formula & space group & case & theory & remark & intrinsic resistivity at 300 K [μΩ·cm] & observed \\
\hline
lanthanum iridium carbide (LaIrC₂) & Amm2, No. 38 & - & DFT (PBEsol) & - & 64.1 & - \\
holmium nickel phosphide (HoNiP₂) & I-4m2, No. 119 & - & r2SCAN meta-GGA & - & 20.7 & - \\
PtCoO₂ delafossite & - & +4.5% biaxial strain in the (0001) plane, other dimensions held & DFT (PBEsol) & doubtful & 5.8 & unstrained PtCoO2 (delafossite, R-3m): resistivity = 2.1 μΩ cm (single crystal, in the basal plane, 295 K, four-probe a.c. transport) \\
Au-Cu compound AuCu & P4/mmm, No. 123 & on the lattice of NiCu & r2SCAN meta-GGA & - & 1.3 & unstrained AuCu (Fm-3m): resistivity = 14 μΩ cm (atomically disordered) \\
fcc Ca & Fm-3m & +1.5% shear strain between [001] and [110] & r2SCAN meta-GGA & - & 5.9 & unstrained Ca (Fm-3m): resistivity = 3.42 μΩ cm (298 K) \\
hexagonal nickel selenide & - & - & DFT (PBEsol) & - & 25.6 & - \\
cesium iridium phosphide (CsIr₂P₂) & I4/mmm, No. 139 & - & DFT (PBEsol) & - & 21.9 & - \\
211 MAX phase Ti₂AlC & - & -1.5% biaxial strain in the (0001) plane & DFT (PBEsol) & - & 11.1 & unstrained Ti2AlC (P63/mmc): resistivity = 22.6 μΩ cm (298 K, electrical conductivity) \\